First-principles data

Tl4OCl2 in I-42m was studied in DFT-r2SCAN, where its least direct gap in r2SCAN, from whose bands the model starts equals 1.16 eV.
aluminum selenide (Al2Se3) in Cc was studied in DFT-r2SCAN, where its least direct gap in r2SCAN, from whose bands the model starts equals 2.71 eV. Measurements on it find a band gap of 3.1 eV.
Within DFT-r2SCAN, Ga12P10Se2S in Cm is found to have a least direct gap in r2SCAN, from whose bands the model starts of 1.48 eV.